Calculated properties

La2MgSb4 (I-4m2, #119) / r2SCAN / magnetic moment 0.0 μ_B/atom
DyPtP (P-6m2) / PBE / ρ 11.23 g/cm3 / formation energy ΔE_cp relative to the most competing phases -82 meV/atom / DOS at E_F 0.39 per eV per atom
LiNi2FeO4 (P4/mmm, #123) / r2SCAN / theoretical electronic band gap 0.8 eV
Zn2Pt3O8 (C2/m) / r2SCAN / magnetic moment 0.0 μ_B/atom
BP, doped with 10^18.54 cm⁻³ Si, grown at 1100 °C with anion share 0 and 10^−1 bar of hydrogen, annealed at 700 °C / r2SCAN / log10 of the hole concentration in cm⁻³ 18.28 / acceptor ionization energy E_A 0.0762 eV / log₁₀ of the solute saturation concentration in cm⁻³ 19.48 / thermodynamic supersaturation -0.447 eV
CdHgZnTe3 (P3m1, #156), in the MgHgZnTe3 lattice / LDA (remark: doubtful: the gap is so narrow that the bands may be crossed or inverted) / theoretical electronic band gap 0.1 eV
rutile-type silicon dioxide, at p = 4 GPa / PBEsol / elastic stiffness c13 196.9 GPa / elastic stiffness c33 737.3 GPa / elastic stiffness c44 247.5 GPa / VRH Poisson's ratio 0.220 / longitudinal sound velocity v_l (polycrystalline) 11.83 km s⁻¹ / shear sound speed (polycrystalline) 7.090 km s⁻¹; vs expt.: SiO2 (P42/mnm) at ambient pressure: C13 192 GPa (single crystal, Brillouin scattering), longitudinal speed of sound 11.78 km/s (polycrystal, ultrasonic); SiO2 (stishovite (rutile structure), P42/mnm) at ambient pressure: C33 776 GPa (298 K); SiO2 (stishovite, P42/mnm): Poisson's ratio 0.217 (298 K, isotropic aggregate average from single-crystal elastic constants); SiO2 (stishovite, P42/mnm) at ambient pressure: C44 258 GPa (Brillouin scattering), transverse speed of sound 7.16 km/s (300 K)
HfZrCN (P-6m2, #187), (4,4) superlattice / PBE / ρ 9.897 g/cm3 / avg. NN distance r_NN 2.283 Å / a-axis length 3.228 Å / length of lattice vector c 22.00 Å / mean separation ⟨d⟩ between nitrogen and its 6 closest neighbors 2.324 Å / mean separation ⟨d⟩ between carbon and its 6 closest neighbors 2.309 Å
Lu4FeI4 (Ibam, #72) / r2SCAN+rVV10 / magnetic moment 0.0 μ_B/atom
Cs2GaAlH6 (C2/m, #12) / r2SCAN / magnetic moment 0.0 μ_B/atom
double perovskite Nd2NiRuO6 / r2SCAN+U (remark: 4f moments left out) / magnetic moment 0.0 μ_B/atom
Ta2TcRhAs2 (P2_1/m, #11), (11-1)-oriented surface / PET-MAD / ΔE_ads of undissociated N2 (relaxed and computed with an ML potential) -0.81 eV
BaYAgS3 (C2/m, #12) / r2SCAN / magnetic moment 0.0 μ_B/atom
Mn5P2Se2 (Pccm), transition: Néel / PBE force theorem / θ_CW (magnetic force theorem) -2786 K / width of the magnon spectrum from force-theorem calculations 201 meV / force-theorem magnon velocity 54.7 km s⁻¹
antifluorite diiridium phosphide / PET-OMAD-S (machine-learned potential) / modulus of rigidity (Hill average) 90.67 GPa / VRH-averaged elastic modulus E 246.4 GPa / elastic stiffness c11 574.0 GPa / elastic stiffness c12 148.4 GPa / elastic stiffness c44 46.85 GPa / VRH Poisson's ratio 0.358
Cs2TlSbF6 (Fm-3m, #225) / HSE06 / theoretical direct gap E_g^dir 3.22 eV
Rb2TlSbI6 (I4/m) / r2SCAN+rVV10 / magnetic moment 0.0 μ_B/atom
InGa3Se4 (P3m1) / r2SCAN+rVV10 / theoretical E_g (direct) 0.952 eV
Fe2RhPt (I4/mmm, #139) / r2SCAN / magnetic moment 0.0 μ_B/atom
Li2MnOS (Imma, #74) / r2SCAN / current spin polarization along the optimal direction 0.0 % / largest altermagnetic band splitting 0.00 eV / mean altermagnetic band splitting 0.000 eV / E(lowest non-altermagnetic order) − E(lowest altermagnetic order) -73.2 meV per magnetic atom
Cs2ScInBr6 (Fm-3m, #225), start: r²SCAN / GW (G0W0 from r2SCAN) / theoretical electronic band gap 4.1 eV
SnSiO4 (P-42_1m, #113), neutral missing tin atom, 24-atom supercell / r2SCAN / M_tot per cell 4 Bohr magnetons / maximum local spin moment 0.498 Bohr magnetons
Ca2C3 (C2/m, #12) / DD-RSH-CAM / theoretical electronic band gap 2.0 eV
SnO (Pmn21), sheet, 2 layers / PBE+D3(BJ) / cleaving energy 0.4 J/m²
KNiO2 (I-42d, #122) / r2SCAN+U / volume 15 Å³ per atom
Ir5PtBe3 (I4mm, #107) / r2SCAN / magnetic moment 0.0 μ_B/atom
CsAu3Cd4 (P4/mmm, #123) / r2SCAN+rVV10 / maximum plasma frequency over all directions 4.74 eV / range of the plasma energy ħω_p over all directions (highest minus lowest) 0.48 eV
iron orthoniobate (P2_12_12, #18), transition: Néel / r2SCAN+rVV10 fit to orders / paramagnetic Curie temperature θ_p by total-energy mapping of magnetic orders -864 K / width of the magnon spectrum from mapping the energies of magnetic orders onto a spin model 79 meV / magnon velocity from energy mapping 29.6 km s⁻¹; vs expt.: FeNbO4 (monoclinic, P2/c): Curie-Weiss temperature -122 K (fit above 60 K, minor α-Fe2O3 impurity, Curie-Weiss fit)
zinc-blende gallium(III) phosphide (F-43m, #216), at p = 0.5 GPa / r2SCAN / volume 20 Å³ per atom; vs expt.: GaP (F-43m) at ambient pressure: volume 20.24 Å³/atom (diffraction)
Li4Pt3Si (R32, #155) / r2SCAN+rVV10 / magnetic moment 0.0 μ_B/atom
Ga3AlO6 (R3, #146), +2% biaxial strain in (0001), no Poisson relaxation / HSE06@PBE / theoretical electronic band gap 4.2 eV; vs expt.: Al0.5Ga1.5O3 (alloy, monoclinic beta, C2/m): band gap 5.15 eV (film, XPS energy loss onset)
Cs2LiScCl6 (Fm-3m, #225) / DD-r2SCANH with spin-orbit coupling / smallest vertical gap relative to the band gap E_g, both from DD-r2SCANH 0.00 eV